DFT results

Hg2ZnSSe2 [P3m1, trigonal], external pressure of 3 GPa; DFT (r2SCAN); lattice constant a 3.838 Å; lattice constant c 9.616 Å; density 8.887 g/cm³; mean distance to the nearest neighbour 2.694 Å; shortest distance from Hg to its first shell of neighbours 2.781 Å; longest distance from Hg to its first shell of neighbours 2.824 Å
γ-MnS [P63mc]; DFT-PBEsol (remark: not the ground state); lattice constant a 3.934 Å; lattice constant c 6.338 Å; density 3.401 g/cm³; mean distance to the nearest neighbour 2.397 Å; shortest distance from Mn to its first shell of neighbours 2.397 Å; longest distance from Mn to its first shell of neighbours 2.405 Å; vs expt.: a = 3.985, c = 6.45 Å (wurtzite, 298 K), density = 3.248 g/cm³ (wurtzite)
Rh2Sm [Fd-3m, cubic]; HSE06+D3; lattice constant a 7.412 Å; vs expt.: a = 7.537 Å (powder X-ray diffraction at room temperature)
Ca2SnO4 [Pbam], +3% biaxial strain in the (100) plane; hybrid DFT (HSE06); lattice constant a 5.650 Å; lattice constant b 10.05 Å; lattice constant c 3.364 Å; density 4.570 g/cm³; mean distance to the nearest neighbour 2.163 Å; shortest distance from Sn to its first shell of neighbours 2.038 Å; vs expt.: Ca2SnO4 (Pbam): a = 5.754, b = 9.702, c = 3.266 Å (diffraction, on the paper's own axes)
AuTa4 [Fmmm, orthorhombic], -1% (010) biaxial strain; DFT (r2SCAN); lattice constant a 3.398 Å; lattice constant b 4.603 Å; lattice constant c 22.55 Å; density 17.34 g/cm³; mean distance to the nearest neighbour 2.808 Å; shortest distance from Ta to its first shell of neighbours 2.804 Å
In4Al3P4As3 [Cm], Se substituting for As (site 2 of 3), 1 in 9; DFT (r2SCAN); lattice constant a 7.117 Å; lattice constant b 4.099 Å; lattice constant c 23.70 Å; mean distance from the doped site to its 4 nearest neighbours 2.648 Å; change in volume per atom 0.355 %
ZrTiNi2Ge2 [R3m], Sc substituting for Zr, 1 in 4; DFT (r2SCAN); lattice constant a 4.053 Å; lattice constant c 19.97 Å; mean distance from the doped site to its 4 nearest neighbours 2.530 Å; change in volume per atom -0.003 %
chalcopyrite CdSnP2 [I-42d]; DFT-PBE; lattice constant a 5.979 Å; lattice constant c 11.723 Å; vs expt.: a = 5.9, c = 11.52 Å
Ga3NPSb [P1, triclinic]; DFT-PBEsol; lattice constant a 3.743 Å; lattice constant b 5.335 Å; lattice constant c 6.549 Å; density 5.492 g/cm³; mean distance to the nearest neighbour 2.151 Å; mean distance from Sb to its 4 nearest neighbours 2.603 Å
WCrZr10 [P-1, triclinic], -1.6% (001) biaxial strain; DFT (r2SCAN); lattice constant a 5.696 Å; lattice constant b 6.677 Å; lattice constant c 7.762 Å; density 7.492 g/cm³; mean distance to the nearest neighbour 2.830 Å; shortest distance from Zr to its first shell of neighbours 2.690 Å
Pt3PdSi4 [P-1, triclinic], ε_[100] = -3%, uniaxial; DFT (r2SCAN); lattice constant a 6.445 Å; lattice constant b 6.689 Å; lattice constant c 7.009 Å; density 11.25 g/cm³; mean distance to the nearest neighbour 2.412 Å; shortest distance from Pt to its first shell of neighbours 2.398 Å
LuLaCs2S4 [P-3m1, trigonal]; DFT (r2SCAN); lattice constant a 4.164 Å; lattice constant c 16.13 Å
MoSi2-type CuHf2 [I4/mmm, tetragonal]; RPBE; lattice constant a 3.207 Å; lattice constant c 11.315 Å; vs expt.: a = 3.17, c = 11.133 Å (MoSi2 type)
Fe2SrSe4 [I4/m, tetragonal], +0.8% (001) biaxial strain; DFT-PBEsol; lattice constant a 7.623 Å; lattice constant c 5.170 Å; density 5.696 g/cm³; mean distance to the nearest neighbour 2.385 Å; shortest distance from Se to its first shell of neighbours 2.239 Å; longest distance from Se to its first shell of neighbours 2.239 Å
Ir7Fe [Fm-3m, cubic]; DFT (r2SCAN) (remark: not the ground state); lattice constant a 7.664 Å; density 20.68 g/cm³; mean distance to the nearest neighbour 2.710 Å; shortest distance from Ir to its first shell of neighbours 2.710 Å; longest distance from Ir to its first shell of neighbours 2.710 Å
Ru5Ag4 [I4/mmm, tetragonal]; DFT (r2SCAN); lattice constant a 2.735 Å; lattice constant c 36.48 Å; density 11.40 g/cm³; mean distance to the nearest neighbour 2.670 Å
tetragonal Cd3P2; optB86b-vdW; lattice constant a 8.782 Å; lattice constant c 12.326 Å; vs expt.: a = 8.746 Å (tetragonal, 300 K)
Al2GaN3 [I4/mmm, tetragonal], +0.8% (001) biaxial strain; DFT (r2SCAN); lattice constant a 2.924 Å; lattice constant c 12.24 Å; density 5.261 g/cm³; mean distance to the nearest neighbour 2.016 Å; shortest distance from Ga to its first shell of neighbours 2.067 Å; longest distance from Ga to its first shell of neighbours 2.074 Å
GeC [P63/mmc, hexagonal], ε_[0001] = -2.4%, uniaxial; r2SCAN+rVV10; lattice constant a 3.215 Å; density 4.465 g/cm³; mean distance to the nearest neighbour 1.856 Å; shortest distance from C to its first shell of neighbours 1.856 Å; longest distance from C to its first shell of neighbours 1.856 Å; mean transverse strain 0.006 %
TlAgSe2 [R-3m, rhombohedral], +2.4% (11-20) biaxial strain; DFT-PBEsol; lattice constant a 4.061 Å; lattice constant c 19.86 Å; density 8.471 g/cm³; mean distance to the nearest neighbour 2.761 Å; shortest distance from Se to its first shell of neighbours 2.695 Å; longest distance from Se to its first shell of neighbours 2.982 Å
MnC2N2S2 [C2/m, monoclinic], parallel magnetic moments; rev-vdW-DF2; lattice constant a 10.63 Å; lattice constant b 3.869 Å; lattice constant c 6.059 Å; density 2.327 g/cm³; mean distance to the nearest neighbour 1.430 Å; vs expt.: MnC2N2S2 (C2/m): a = 10.837, b = 3.882, c = 6.218 Å (1.5 K, neutron powder diffraction, on the paper's own axes)
PbSnGe2 [Pmc21, orthorhombic], -0.8% (001) biaxial strain; DFT (r2SCAN); lattice constant a 4.357 Å; lattice constant b 7.558 Å; lattice constant c 7.256 Å; density 6.549 g/cm³; mean distance to the nearest neighbour 2.661 Å; shortest distance from Sn to its first shell of neighbours 2.641 Å
antifluorite K2Te; r2SCAN+D3; lattice constant a 8.109 Å; vs expt.: a = 8.15 Å (fluorite, X-ray diffraction)
WTi4C4N [R-3m, rhombohedral], phosphorus substitutional on nitrogen, 1 out of 4; DFT (r2SCAN); lattice constant a 3.078 Å; lattice constant c 37.70 Å; mean distance from the doped site to its 6 nearest neighbours 2.308 Å; change in volume per atom 2.774 %
Bi-I, ε_[1-100] = -1.5%, uniaxial; DFT (r2SCAN); lattice constant a 4.490 Å; lattice constant c 12.46 Å; density 9.480 g/cm³; mean distance to the nearest neighbour 3.057 Å; shortest distance from Bi to its first shell of neighbours 3.057 Å; longest distance from Bi to its first shell of neighbours 3.638 Å; vs expt.: unstrained Bi (rhombohedral layered (hexagonal setting), R-3m): a = 4.546, c = 11.862 Å (single crystal, 300 K, X-ray diffraction); unstrained Bi (rhombohedral, R-3m): density = 9.8 g/cm³ (298 K)
PbCaF6 [Fm-3m, cubic], external pressure of 6 GPa; DFT (r2SCAN); lattice constant a 8.383 Å; density 4.073 g/cm³; mean distance to the nearest neighbour 2.049 Å; shortest distance from F to its first shell of neighbours 2.034 Å; longest distance from F to its first shell of neighbours 2.158 Å; change in volume -8.063 %; vs expt.: PbCaF6 (Fm-3m) at ambient pressure: a = 8.476 Å (diffraction)
AlBN2 [P3m1, trigonal], -0.75% (0001) biaxial strain; DFT-PBEsol; lattice constant a 2.830 Å; lattice constant c 4.678 Å; density 3.369 g/cm³; mean distance to the nearest neighbour 1.637 Å; shortest distance from B to its first shell of neighbours 1.519 Å; longest distance from B to its first shell of neighbours 1.519 Å
C16H4Br4N4 [P-1, triclinic], +1.2% (100) biaxial strain; HSE06+D3; lattice constant a 5.981 Å; lattice constant b 6.156 Å; lattice constant c 11.49 Å; density 2.354 g/cm³; mean distance to the nearest neighbour 1.339 Å; shortest distance from Br to its first shell of neighbours 1.873 Å
AuPd5 [Cmmm, orthorhombic]; DFT (r2SCAN); lattice constant a 3.976 Å; lattice constant b 11.82 Å; lattice constant c 3.932 Å; density 13.10 g/cm³; mean distance to the nearest neighbour 2.771 Å
Zn2HgS3 [R3, rhombohedral]; DFT (r2SCAN); lattice constant a 6.789 Å; lattice constant c 19.43 Å
FeSi-type GaPd; DFT-PBEsol; lattice constant a 4.881 Å; vs expt.: a = 4.88 Å (FeSi type (B20))
GdNO5H2 [P21, monoclinic]; DFT (r2SCAN); lattice constant a 6.324 Å; lattice constant b 3.722 Å; lattice constant c 7.739 Å; cell angle β 96.48 degrees